Computed values

With r²SCAN+rVV10 with HSE06 band edges, we obtain for the P6$_{1}$ In$_{2}$Se$_{3}$(10$\bar{1}$0)/Pnma Sr$_{3}$SiO(100) heterojunction a VBM of In$_{2}$Se$_{3}$ relative to Sr$_{3}$SiO of -1.82 eV and a CBM of In$_{2}$Se$_{3}$ relative to Sr$_{3}$SiO of -0.639 eV. Calculations on CoIn$_{2}$SnO$_{6}$ in No. 146 with r²SCAN+U yield an enthalpy of formation of -1.78 eV/atom. With HSE06+BSE, we obtain for r-boron nitride ((0001) biaxial strain, ε = -1.5%) an electron–hole binding energy of the lowest direct excitonic state of 0.844 eV, an optical gap (lowest bright exciton) of 5.308 eV and a RI at 589 nm (incl. excitons) of 2.187. When unstrained BN (hexagonal, P63/mmc) is measured, the exciton binding energy is 150 meV, or 0.15 eV (approximate). When unstrained BN (zincblende, F-43m) is measured, the refractive index is 2.117 (visible range). With r2SCAN meta-GGA, we obtain for Cs$_{3}$RbC$_{4}$N$_{4}$ in No. 42 a highest zone-center phonon frequency of the computed cell of 2135 cm^-1 and an energy relative to the composition-weighted average of RbCN and CsCN in their Pmmn forms of 1.215 meV atom⁻¹. With r²SCAN+rVV10, we obtain for Sr2Rh2Br in P63/mmc an ε$_{2}$^inter(0.5 eV) of 13, an ε$_{2}$^inter(0.75 eV) of 5.4, an ε$_{2}$^inter(1 eV) of 3.1, an ε$_{2}$^inter(1.25 eV) of 15, an ε$_{2}$^inter(1.5 eV) of 14 and an ε$_{2}$^inter(2 eV) of 10. With r2SCAN meta-GGA, we obtain for KRhF$_{6}$ in No. 148 ((10$\bar{1}$0) biaxial strain, ε = +1%) a length of lattice vector c of 7.272 Å, a ρ of 3.724 g/cm^3, a nearest-neighbor distance averaged over all atoms of 1.987 Å, a shortest K nearest-neighbour distance of 2.789 Å, a largest K–ligand distance in the first coordination shell of 2.977 Å and an out-of-plane strain normal to (10$\bar{1}$0) of -0.946 %. Experimentally, unstrained KRhF6 (R-3) has a = 7.406, c = 7.271 Å (single crystal, 158 K, single-crystal XRD). With r2SCAN meta-GGA, we obtain for Y$_{2}$PtAuGa$_{4}$ in No. 38 a number of 4d electrons per yttrium atom in filled states of 2.1, an occupied Y 4d band center relative to the Fermi level of -2.84 eV, a number of 5d electrons per platinum atom in filled states of 8.9, an occupied Pt 5d band center relative to the Fermi level of -3.80 eV, a number of 5d electrons per gold atom in filled states of 9.4 and an occupied Au 5d band center relative to the Fermi level of -5.66 eV. With r²SCAN+rVV10, we obtain for SmSI in No. 166 (evaluated at temperature T = 300 K) a cubic force at classical thermal amplitudes (% of harmonic) of 18, a percent of heat-carrying phonon scattering due to four-phonon processes of 8 and an off-diagonal contribution to lattice thermal conductivity in percent of 3. With r2SCAN meta-GGA, we obtain for AgInSe2 in R-3m an enthalpy of formation of -0.47 eV/atom. Experimentally, AgInSe2 (I-42d) has a formation enthalpy of -241.8 kJ/mol. With r2SCAN meta-GGA, we obtain for Rb$_{2}$Sn$_{2}$Ge$_{2}$O$_{7}$ in No. 164 a ΔE$_{hull}$ of 0.0 meV atom⁻¹, a cohesive energy of the solid of 4.56 eV/atom, a ρ of 4.73 g/cm^3 and a formation energy per atom including spin-orbit coupling of -1.816 eV/atom. With r²SCAN+U, we obtain for RbWO(P2O7) in P21/c (at 300 K) a cubic force at classical thermal amplitudes (% of harmonic) of 14. With r2SCAN meta-GGA, we obtain for Na3Zn2PdO6 in C2/m a volume of 10.7 Å³/atom. Calculations on a neutral vanadium vacancy (site 1 of 2) in Ta$_{4}$V$_{2}$C$_{3}$ in No. 156 (pure-element reservoirs, 36-atom supercell) with r²SCAN+SOC yield a defect formation energy of 4.81 eV. Calculations on Ca$_{2}$Al in No. 62 with r2SCAN meta-GGA yield a volume of 30.6 Å³/atom. With r²SCAN+rVV10 with HSE06 band edges, we obtain for the P4/nmm SrHBr(001)/Fd$\bar{3}$m Si(100) heterojunction a VBM of SrHBr relative to Si of -2.41 eV and a CBM of SrHBr relative to Si of 1.25 eV. Calculations on AuCuGa$_{2}$O$_{4}$ in No. 187 (under 4 GPa pressure) with HSE06 hybrid DFT yield a lowest ω$_{opt}$(Γ) (< 0 if imaginary) of 47.65 cm^-1. With HSE06 hybrid DFT, we obtain for interstitial Mo in Y$_{2}$MoO$_{3}$(SeO$_{3}$)$_{3}$ in No. 2 a (+6/+5) thermodynamic transition level above the valence band edge of 0.60 eV, a (+6/+5) thermodynamic transition level below the conduction band edge of 3.58 eV, a (+5/+3) thermodynamic transition level above the valence band edge of 0.79 eV, a (+5/+3) thermodynamic transition level below the conduction band edge of 3.39 eV, a (+3/+2) thermodynamic transition level above the valence band edge of 2.03 eV and a (+3/+2) thermodynamic transition level below the conduction band edge of 2.16 eV. With DFT-LDA, we obtain for the Y$_{3}$FeNi (20$\bar{3}$) surface in No. 12 (spin polarisation off) a WF of 2.87 eV. Calculations on Cr$_{2}$Co in No. 227 with HSE06 hybrid DFT yield a calculated band gap of 0.00 eV. Calculations on SrCaCu$_{2}$Sb$_{2}$ in No. 164 with r2SCAN meta-GGA yield a L* of 78, a CIELAB red-green coordinate a* of -4, a CIELAB b* of 1 and a chroma in the CIE L*a*b* colour space of 4. Calculations on CsFe$_{2}$S$_{3}$ in No. 63 with r²SCAN+rVV10 and HSE06 yield a band center of the strongest IR absorption of 329 cm^-1, an I$_{IR}$ of the strongest band of 495 km/mol, a total infrared intensity of 906 km/mol and a frequency of the highest polar LO mode of 415 cm^-1. Calculations on Co$_{2}$Pd$_{3}$ in No. 166 with r2SCAN meta-GGA yield a magnetisation μ$_{0M}$ of 0.83 T and a DOS spin polarization at E$_{F}$ of -66 %. With r2SCAN meta-GGA, we obtain for La$_{2}$MnPt$_{4}$Ge$_{3}$ in No. 115 a V$_{zz}$(La) of 2.68 ×10²¹ V/m², an EFG asymmetry parameter η at the La site of 0.65, an absolute value of the nuclear quadrupole coupling constant of lanthanum of 13.4 MHz, a highest nuclear quadrupole resonance frequency of lanthanum of 2.74 MHz, a V$_{zz}$(Mn) of 3.14 ×10²¹ V/m² and an EFG asymmetry parameter η at the Mn site of 0.00. With r²SCAN+U+rVV10, we obtain for VTl2HCl6 in No. 14 a hole band mass in a direction inclined at 10° to [100] of 2.4 m_e, a m$_{h}$* along b of 4.1 m_e and a hole mass 10° off the ab-plane normal of 6.6 m_e.